First-principles data

## MgZr(SO4)3 (space group R-3)
a hybrid's calculation of manganese's light (HSE06 ΔSCF on r²SCAN+U's structure, scaled to measurement) results
luminescence energy of divalent manganese: 2.119 eV

## SrCa3O4 (space group R-3m)
a hybrid's calculation of manganese's light (HSE06 ΔSCF on r²SCAN+U's structure, scaled to measurement) results
luminescence energy of divalent manganese: 2.153 eV

## orthorhombic Ca₂BiVO₆ (space group Cmc2₁, orthorhombic)
a hybrid's calculation of manganese's light (HSE06 ΔSCF on r²SCAN+U's structure, scaled to measurement) results
luminescence energy of divalent manganese: 1.86 eV

## orthorhombic MgZn₂S₃ (space group Cmc2₁, orthorhombic), ion: Mn2+, site: Zn
a hybrid's calculation of manganese's light (HSE06 ΔSCF on r²SCAN+U's structure, scaled to measurement) results
luminescence energy of divalent manganese: 2.15 eV